Calculated properties

Q: What does HSE06 hybrid DFT give for AlScTeO6 (P-31c, trigonal)?
A: The calculated band gap is 5.29 eV.

Task: estimate the HSE06 hybrid DFT result for YAgPuS4 (Imma).
Answer: calculated band gap 1.47 eV

Task: estimate the r2SCAN+U result for Ir2Ni37O40 (P-1, triclinic).
Answer: calculated band gap 1.98 eV

Q: What does DFT (PBEsol) give for the (110) ZnYMgCa surface (F-43m, cubic) (10.4 Å film)?
A: The calculated band gap is 0.00 eV.

Task: estimate the HSE06 hybrid DFT result for Sr(IO3)2·H2O (C2/c).
Answer: calculated band gap 5.06 eV

Task: estimate the HSE06 hybrid DFT result for silver orthothiophosphate (Pmn2_1, orthorhombic).
Answer: calculated band gap 2.25 eV
In the lab, it shows a band gap of 2.43 eV (powder, diffuse reflectance).

Q: What does HSE06 hybrid DFT give for ZrHf3Y4Sb4 (C2/m, monoclinic)?
A: The calculated band gap is 0.00 eV.

Task: estimate the HSE06 hybrid DFT result for MnZnCl6 (P-31m, trigonal).
Answer: calculated band gap 2.15 eV

Task: estimate the HSE06 hybrid DFT result for P2SeO7 (Pa-3).
Answer: calculated band gap 4.92 eV

Task: estimate the r2SCAN meta-GGA result for Zn2Ca4Ba (Cmmm, orthorhombic).
Answer: calculated band gap 0.00 eV

Q: What does HSE06 hybrid DFT give for BiSr2S4 (Pbam, orthorhombic)?
A: The calculated band gap is 0.00 eV.

Q: What does HSE06 hybrid DFT give for Be4CdTe5 (I-4m2, tetragonal)?
A: The calculated band gap is 2.48 eV.